Calculated properties

Al₂In₄P₃Sb₃ [P3m1, No. 156], +2.25% uniaxial strain parallel to [0001] | PBE0 | theoretical band gap: 0.73 eV
MnMgSi [P4/nmm, No. 129] | r2SCAN meta-GGA | ρ: 3.39 g/cm^3 | E_hull (compound itself excluded from the hull): 106 meV per atom | cohesive energy (E_coh): 3.38 eV per atom | N(E_F): 0.24 per eV per atom
Fe₂CoNiSe₈ [P1̄, No. 2], double counting: fixed, kelvin: 600 | PBEsol+DMFT at 600 K with a fixed double counting, paramagnetic | DMFT spectral gap in the paramagnetic state: 0.0 eV | DMFT mass enhancement: 1.9 | Sommerfeld constant per formula unit calculated within DMFT: 42.5 mJ/(mol K²) | largest dynamically screened local magnetic moment along a single axis in the paramagnetic phase (DMFT): 0.7 μ_B | largest DMFT instantaneous on-site magnetic moment (z component): 1.62 μ_B
Lu₂YLaO₆ [R32, No. 155] | LAK | m_h* (harmonic average over directions): 0.893 mₑ
CaAl2Te4 [P4/nbm] | r2SCAN+rVV10 | theoretical band gap: 1.68 eV
TlRhSnBr6 [R3] | vdW-DF-cx | ρ: 5.87 g/cm^3 | E_hull (compound itself excluded from the hull): 18 meV per atom
ScCu2Al [Fm-3m] | DFT-LDA | incompressibility: 129 GPa
YNaS₄ [P4/nbm, No. 125] | r2SCAN meta-GGA | formation energy: -1.38 eV per atom
Mo₂NaSbO₈ [C2, No. 5] | r2SCAN meta-GGA | average volume per atom: 13.7 A^3/atom
AlNiF₆ [P4/mmm, No. 123] | r2SCAN+U | ρ: 3.39 g/cm^3 | E_hull (compound itself excluded from the hull): 76 meV per atom | N(E_F): 0.10 per eV per atom
Nd2MgSiO6 [Fm-3m], no spin | DFT (PBE) | average volume per atom: 10.9 A^3/atom
Ta2WMoP4 [Amm2], O substituting for P (next to 1 Mo, 4 Ta and 1 W), 1 in 12 | DFT (PBEsol) | N(E) within ~0.4 eV of E_F: 0.390 states/eV per atom
Mn2GeS4 [Pnma] | r2SCAN+rVV10 | ρ: 3.70 g/cm^3 | E_hull (compound itself excluded from the hull): -19 meV per atom | cohesive energy (E_coh): 4.15 eV per atom; vs expt.: density = 3.59 g/cm³ (olivine, X-ray density)
Zr₂HfCN₂ (101̄0) [P3̄m1, No. 164], 11.2 Å slab | DFT (PBE) | N(E) within ~0.2 eV of E_F: 0.316 states/eV per atom
wurtzite gallium mononitride | r2SCANh | theoretical band gap: 3.07 eV; vs expt.: band gap = 3.39 eV (2H, 300 K)
ZrHoN₂ [R3̄m, No. 166] | r2SCAN meta-GGA (remark: 4f moments left out) | magnetic moment per atom: 0.00 μB/atom
rocksalt caesium hydride | rSCAN | theoretical band gap: 2.60 eV; vs expt.: band gap = 4.4 eV (at zero pressure)
Cs2PbF6 [P-3m1] | HSE06 hybrid DFT | magnetic moment per atom: 0.00 μB/atom
TaHfC₂ [P3̄m1, No. 164] | DFT (PBEsol) | Debye temperature (elastic): 512.8 K
GeBrCl [Pnma, No. 62] | r2SCAN+rVV10 | ρ: 3.54 g/cm^3 | E_hull (compound itself excluded from the hull): 52 meV per atom | cohesive energy (E_coh): 3.00 eV per atom
PtCd [P4/mmm] | DFT (PBEsol) | N(E) within ~0.2 eV of E_F: 0.272 states/eV per atom | average v_F: 10.55 10⁵ m/s | Voigt–Reuss–Hill shear modulus: 57.28 GPa | isotropic Young's modulus in the Voigt–Reuss–Hill (VRH) scheme: 154.5 GPa | C11: 252.6 GPa | C12: 102.6 GPa
barium monoferrite [P6̄2m, No. 189], transition: Néel | r2SCAN+U fit to orders, mean field | MFA antiferromagnetic transition temperature T_N by energy-mapping analysis: 1309 K
GaO(OH) [Cm] | HSE06 hybrid DFT | theoretical band gap: 5.30 eV; vs expt.: GaO(OH) (Pnma): band gap = 4.9 eV (nanostructure, UV-vis absorption)
Ni3Ga4Si3 [Im-3m] | a learned potential, quasi-harmonic to first order, on a structure that the potential relaxed and DFT didn't | orientationally averaged coefficient of linear thermal expansion α at 300 K from a machine-learned interatomic potential: 16.2 ppm/°C | mean linear thermal expansion coefficient from 300 to 1000 K predicted by a machine-learning potential: 17.2 ppm/°C | mean Grüneisen constant at 300 K using a machine-learned force field: 2.13 | thermal pressure coefficient at 300 K from a machine-learning potential: 5.83 MPa/K | lattice thermal expansion coefficient (1/a)(da/dT) at 300 K with an ML potential: 16.2 ppm/°C | α_b (300 K, MLIP): 16.2 ppm/°C